composition & method & volume of the unit cell \\
\hline
H2C2N (Pna21, Z = 8, 230 K, diffraction) & experiment & 417.5 Å³, or 10.44 Å³ per atom \\
Nd2TiO5 (Pnma, 32 atoms per cell, diffraction) & experiment & 467.7 Å³, or 14.61 Å³ per atom \\
FeF2 (tetragonal, P42/mnm, 6 atoms per cell) & experiment & 72.79 Å³, or 12.13 Å³ per atom \\
VRe2O9 (Cmc21, Z = 4, 293 K, diffraction) & experiment & 740.7 Å³, or 15.43 Å³ per atom \\
YbS (Fm-3m, 8 atoms per cell) & experiment & 183 Å³, or 22.87 Å³ per atom \\